| formula | cell volume V [Å³], experimental |
|---|---|
| Al (face-centred cubic, Fm-3m, 4 atoms per cell, 303 K, synchrotron powder XRD) | 66.34 |
| USb2O6 (C2/m, 18 atoms per cell, diffraction) | 269.2 |
| PoO2 (fluorite type, Fm-3m, Z = 4) | 174.7 |
| La3HfBi5 (P63/mcm, 18 atoms per cell, 293 K, X-ray powder diffraction) | 535.9 |
| Li2B4O7 (I41cd, 104 atoms per cell, diffraction) | 924.6 |
| Cr2N (hexagonal, P-31m, Z = 3) | 88.99 |
| YbB6 (CaB6 type, Pm-3m, Z = 1) | 71.16 |
| ThAs2 (Fe2As type, P4/nmm, 6 atoms per cell) | 143.4 |
| CaZnSi3O8 (P-1, Z = 2, 293 K, diffraction) | 337.9 |
| LiBr (Fm-3m, 8 atoms per cell, 300 K) | 166.5 |
| YCo2 (Fd-3m, Z = 8, powder XRD) | 372.8 |
| Li2B4O7 (I41cd, 104 atoms per cell, diffraction) | 920.1 |
| Sr3In2Ge3O12 (garnet, Ia-3d, 160 atoms per cell) | 2132 |
| Be3Al2Si6O18 (beryl, P6/mcc, 58 atoms per cell) | 674.9 |
| HfRh3 (Pm-3m, 4 atoms per cell, diffraction) | 59.82 |
| Sb2O4 (cervantite (orthorhombic), Pna21, Z = 4, 300 K, powder XRD full-profile refinement) | 308.1 |